First-principles data

hexagonal ZnTi4N2S [P-6m2, #187] by r2SCAN -> quadrupole coupling size (N) 0.049 MHz, highest NQR line (N) 0.037 MHz, field gradient Vzz (S) 3.57 ×10²¹ V/m², field gradient's asymmetry (S) 0.00, quadrupole coupling size (S) 5.99 MHz, highest NQR line (S) 2.99 MHz
NdPd2Ge2 [I4/mmm] by HSE06 -> volume 19.3 Å³ per atom
monoclinic Pb2TeO5 [C2/c, #15], at 300 K by r2SCAN -> cubic forces at classical thermal displacements percent of harmonic 15, four phonon percent of heat carrying phonons scattering 17, tunnelling percent of conductivity 26
tetragonal CuGa2AsS2 [I-4m2, #119], N_S defect by r2SCAN with HSE06 band edges (remark: further charges may be stable) -> zero phonon line (electron capture at charge 0) 0.60 eV, relaxation energy (electron capture at charge 0) 0.14 eV, emission peak if radiative (electron capture at charge 0) 0.46 eV, emission width at 300 K (electron capture at charge 0) 0.20 eV
cubic Fr2LiMoBr6 [Fm-3m, #225] by r2SCAN+U+rVV10 shifted to the HSE06 gap -> onset of direct absorption at 10 per μm 3.92 eV, direct absorption at 589 nm 0.00 per μm, efficiency of an ideal solar cell 0.5 μm thick by direct absorption 1.2 %
cubic Mn2CoGa [F-43m, #216], +1.6% biaxial strain in the (111) plane by WC -> theoretical band gap 0.00 eV [expt.: unstrained Mn2CoGa (F-43m): band gap 0 eV (metallic, no gap)]
tetragonal WSiO5 [I4/m, #87] by r2SCAN+rVV10 (remark: with most of the surface rearranged) -> mean surface energy of the equilibrium shape 0.78 J/m², share of the equilibrium shape on its main form of face 39 %, flatness of the equilibrium shape 1, elongation of the equilibrium shape 1.6, sphericity of the equilibrium shape 0.89, formation energy of a 5 nm particle -2.463 eV per atom
hexagonal Zr5Bi [P-62m, #189] by r2SCAN -> interband ε2 (3 eV) 17, interband ε2 (5 eV) 8.4